DFT results

Compound & Space group & Case & Theory & Remark & Result & observed \\
\hline
intermetallic Au₂CuIn & P3m1 & - & LDA & doubtful & density of states within about 0.2 eV of the Fermi energy 0.241 states/eV per atom & - \\
B1 PbS & - & - & PBEsol & - & bulk modulus B 60 GPa & bulk modulus 52.88 GPa (galena, 298 K) \\
potassium strontium antimonide KSrSb & P6₃/mmc & - & r2SCAN+rVV10 & - & formation energy -0.99 eV atom⁻¹ & - \\
rutile TiO₂ & - & - & PBE & - & modulus of elasticity in shear 110 GPa; Young's modulus 279 GPa & shear modulus 111 GPa (rutile), Young's modulus 283 GPa (rutile, ceramic) \\
Mo & - & ε_biax = +0.8% in the (001) plane & PW91 & - & density of states within about 0.2 eV of the Fermi energy 0.650 states/eV per atom; average v_F 7.631 10⁵ m/s; unscreened plasma energy averaged over polarisation directions 8.456 eV; Drude ħω_p (ab-plane component) 8.442 eV; unscreened plasma frequency along c 8.484 eV; product of resistivity and electron mean free path, averaged over directions 6.122 10⁻¹⁶ Ω m² & Mo (Im-3m): product of resistivity and mean free path 7.7 10⁻¹⁶ Ω m² (film, 295 K, by Fuchs' model, Fuchs-Sondheimer fit of resistivity against thickness); unstrained Mo (Im-3m): plasma energy 7.5 eV \\
Cs2NaGaSb2 & Ibam & - & r2SCAN+rVV10 & - & static dielectric constant κ 11.5 & - \\
Th2Fe2Co15 & R-3m & - & r2SCAN & - & ρ_calc 9.81 g cm⁻³; energy relative to the most stable decomposition products 24 meV per atom; cohesive energy (E_coh) 4.92 eV atom⁻¹; DOS at E_F 0.81 per eV per atom & - \\
magnesium chloride MgCl₂ & - & freestanding sheet, double layer, interlayer rotation 180°, Cl–Cl eclipsed across the interface & PET-OMat-S+D3(BJ) (machine-learned potential) & - & adhesion energy between the two layers 0.134 J/m^2 & - \\
Ga₂ScBN₄ & Pm & - & PBEsol & doubtful & hole effective mass (harmonic mean over directions) 3.167 mₑ & - \\
tin telluride SnTe & R3̄m & - & vdW-DF-cx & - & ρ_calc 6.36 g cm⁻³; energy relative to the most stable decomposition products 74 meV per atom; DOS at E_F 0.08 per eV per atom & SnTe (rock salt, Fm-3m): density 6410 kg/m³ (300 K) \\
LiNi₂SbO₆ & R3 & - & r2SCAN+U & - & calculated direct gap E_g^dir 1.78 eV & - \\
barium cadmium phosphide BaCd₂P₂ & P3̄m1 & - & r2SCAN+rVV10 & - & magnetic moment 0.00 μB per atom & - \\
SrIn2P2 & P63/mmc & temperature: 300 & Boltzmann equation in PET-OMAD (on a structure that the potential relaxed and DFT didn't) & - & mean lattice thermal conductivity κ_L at 300 K (BTE, machine learning potential) 5.90 W m⁻¹ K⁻¹; lattice thermal conductivity (LTC) along the highest-LTC direction, MLFF-based BTE, 300 K 6.20 W m⁻¹ K⁻¹; smallest eigenvalue of κ_lat (ML potential, phonon BTE, T = 300 K) 5.10 W m⁻¹ K⁻¹; highest-to-lowest directional ratio of lattice thermal conductivity κ_l at 300 K obtained by solving the BTE with a machine learning potential (MLP) 1.21; direction-averaged LTC in the isotopically pure limit at 300 K (MLP-based phonon BTE) 5.90 W m⁻¹ K⁻¹; mean relative phonon linewidth at 300 K (BTE, machine-learning potential) 1.4 % & - \\
AgBa₂O₂Cl₂ & I4/mmm & - & r2SCAN & - & mean atomic volume 21.4 Å3/atom & - \\
scandium hafnium osmium antimonide Sc₃Hf₃OsSb₂ & P6̄2m & - & r2SCAN & - & electron velocity at the Fermi level 2.17 10⁵ m/s & - \\
intermetallic LaPb₃ & Pm3̄m & under 8 GPa pressure & r2SCAN+D3(BJ) & doubtful & average v_F 6.028 10⁵ m/s & - \\
BaCdSi₂O₆ & C2/c & gap: HSE06 & the Bethe-Salpeter equation (on r2SCAN's bands) & - & BSE-calculated electron–hole binding energy of the lowest-lying spin-singlet exciton 0.611 eV; singlet–triplet exchange splitting of the lowest exciton 192.8 meV & - \\
Rb₃BO₃ & Cmcm & - & PBE & - & formation energy -1.83 eV atom⁻¹ & - \\
layer of Al₄AsSb₃ on −1%-strained In₂PAs, starting with the anion plane & - & - & our DFT code (r2SCAN) & positive if it keeps its carrier in the second material & valence-band discontinuity ΔE_V -0.373 eV; conduction band edge offset 0.760 eV & - \\
iron oxide FeO & Pm3̄n & - & r2SCAN+U & - & magnetic moment 0.00 μB per atom & - \\
copper containing trace antimony at 392 °C under an applied −1.5 GPa & - & - & VASP (PBE) & positive pressure is hydrostatic tension & solute–vacancy exchange barrier 0.447 eV; solute-induced relaxation volume 12.3 Å3; ν_0 3.14 THz; decimal logarithm of the solute diffusion coefficient in square centimetres per second -13.26 & - \\
lithium aluminum carbide LiAlC & Pnma & - & r2SCAN+rVV10 & - & magnetic moment 0.00 μB per atom & - \\
gallium antimonide GaSb & - & under 8 GPa pressure & r2SCAN+D4 & - & calculated energy gap 0.89 eV & GaSb (sphalerite, F-43m) at ambient pressure: band gap 0.68 eV (298 K) \\
chromium chloride CrCl₃ & P6₃/mcm & - & r2SCAN+rVV10 & - & formation energy -1.55 eV atom⁻¹ & CrCl3 (phase not stated): formation enthalpy -556.5 kJ/mol (298 K) \\
lutetium indium nitride LuInN₂ & R3̄m & - & r2SCAN & - & magnetic moment 0.00 μB per atom & - \\
MgGeO₃ & R3̄c & - & PBE+D3(BJ) & doubtful: it includes the strain energy of another functional's geometry & formation energy -1.99 eV atom⁻¹ & MgGeO3 (phase not stated): formation enthalpy -1208.3 kJ/mol (298 K) \\
potassium tin bromide K₂SnBr₆ & P2₁/c & - & r2SCAN+rVV10 & - & mean atomic volume 32.0 Å3/atom & - \\
intermetallic NbRuRhAl & P4mm & - & PBEsol & - & mean atomic volume 14.3 Å3/atom & - \\
Cs2O & R-3m & - & HSE06 & - & calculated direct gap E_g^dir 2.19 eV; ρ_calc 4.19 g cm⁻³; energy relative to the most stable decomposition products -92 meV per atom & smallest direct gap 2.2 eV (powder, 4.2 K, optical absorption), density 4.69 g/cm³ (CdCl2 type, pycnometric) \\
dysprosium nickel boride DyNi₄B₄ & F4̄3m & without spin polarization & PBE & - & formation energy -0.36 eV atom⁻¹ & - \\
tantalum niobium nitride TaNbN₂ & P6̄m2 & superlattice period 2 + 2 & r2SCAN & - & ρ_calc 11.59 g cm⁻³; average nearest-neighbor distance ⟨d_NN⟩ 2.223 Å; a-axis lattice constant 2.944 Å; c lattice constant 11.53 Å; mean separation ⟨d⟩ between tantalum and its 6 closest neighbors 2.224 Å; mean separation ⟨d⟩ between niobium and its 6 closest neighbors 2.233 Å & - \\
Cd₂SiO₄ & I4/mmm & - & HSE06 & - & mean atomic volume 10.4 Å3/atom & - \\